| crystal | space group | functional | remark | formation energy from the elements [eV/atom] | expt. |
|---|---|---|---|---|---|
| ScTi2AlGe | P4/nmm | PBE | - | -0.59 | - |
| STl$_{2}$ | P$\bar{3}$m1, #164 | r²SCAN+rVV10 | - | -0.40 | STl2 (R-3): formation enthalpy -97.1 kJ/mol (298 K) |
| SeSiTa | P4/nmm, #129 | r2SCAN | - | -0.63 | - |
| CdI$_{3}$Tl | Pnma, #62 | r2SCAN | - | -0.74 | - |
| AlCuTe$_{2}$ | P$\bar{4}$m2, #115 | r2SCAN | - | -0.42 | - |
| B$_{2}$O$_{6}$U | Cm, #8 | r²SCAN+rVV10 | - | -2.88 | B2O6U (C2/c): formation enthalpy -2543 kJ/mol (298.15 K, reaction calorimetry) |
| Ba$_{8}$Pt$_{3}$ | R$\bar{3}$, #148 | r2SCAN | - | -0.54 | - |
| LiSb$_{3}$Si$_{2}$ | Imm2, #44 | HSEsol | - | 0.02 | - |
| InLi$_{4}$MgSn$_{4}$ | P4/mmm, #123 | r2SCAN | - | -0.27 | - |
| Fe$_{5}$Ti$_{2}$ | P6/mmm, #191 | PBE | - | -0.15 | - |
| Ge$_{3}$HfO$_{8}$ | Immm, #71 | r2SCAN | doubtful: it includes the strain energy of another functional's geometry | -2.30 | - |
| CuI$_{2}$Na$_{4}$O$_{2}$ | Ibam, #72 | r2SCAN | - | -1.29 | - |
| Ge$_{4}$K$_{2}$O$_{7}$ | R$\bar{3}$m, #166 | r2SCAN | - | -1.75 | - |
| LaPt5 | P6/mmm | PBEsol | - | -0.74 | - |
| KSe$_{4}$Sn$_{2}$ | Cm, #8 | r²SCAN+rVV10 | - | -0.70 | - |
| NaNi2S3 | P-3m1 | r2SCAN | - | -0.67 | - |
| defect stannite Ga$_{2}$S$_{4}$Zn | - | PBEsol | - | -0.75 | - |
| AuRhTh$_{2}$ | P$\bar{6}$m2, #187 | r2SCAN | - | -0.70 | - |
| ordered Cs$_{0.75}$Na$_{0.25}$Sn | Cmcm, #63 | PBE | - | -0.28 | - |
| Tm2NiGe3 | Fmmm, #69 | PBE | - | -0.70 | - |
| Ag$_{2}$Cs$_{2}$S$_{4}$V | Ibam, #72 | r²SCAN+rVV10 | - | -0.98 | - |
| As$_{2}$BaO$_{11}$Ta$_{2}$ | R32, #155 | r2SCAN | - | -2.45 | - |
| Ag2ZnMnO4 | P2/m | r2SCAN | - | -1.26 | - |
| Ca3EuN2H2 | R3m | r2SCAN | - | -0.94 | - |
| Rb2PdAu2(CN)4 | P-1 | HSE06 | - | 0.06 | - |
| Fe$_{3}$NaO$_{6}$ | R3, #146 | r2SCAN | - | -1.53 | - |
| RbAlF4 | P4/mbm | r2SCAN | - | -3.67 | - |
| zinc-blende AlP | F-43m | r²SCAN+rVV10 | - | -0.73 | formation enthalpy -166.5 kJ/mol, or -0.8628 eV/atom (single crystal, 298 K) |
| AgCs$_{3}$S | Pm$\bar{3}$m, #221 | PBE | - | -0.51 | - |
| FKMoO$_{3}$ | P2$_{1}$/m, #11 | HSE06 | - | -2.25 | - |
| GaN$_{2}$Y | P$\bar{4}$m2, #115 | PBE | doubtful: it includes the strain energy of another functional's geometry | -0.82 | - |
| PbTa2O6 | P-31m | PBE | - | -2.52 | - |